Crystal & Case & Theory & G₀W₀(r²SCAN) bandgap [eV] & Smallest same-spin direct gap from G0W0 on top of r²SCAN [eV] & Spin splitting of the conduction band edge (r2SCAN+G0W0) [eV] & Exchange splitting of the valence band maximum from G₀W₀ on top of r²SCAN [eV] & experiment \\
\hline
CrVO4-III & start: r²SCAN & G0W0@r2SCAN & 3.33 & 3.51 & 0.00 & 0.00 & band gap 2.62 eV (orthorhombic CrVO4-type (phase III), powder, 300 K, optical absorption) \\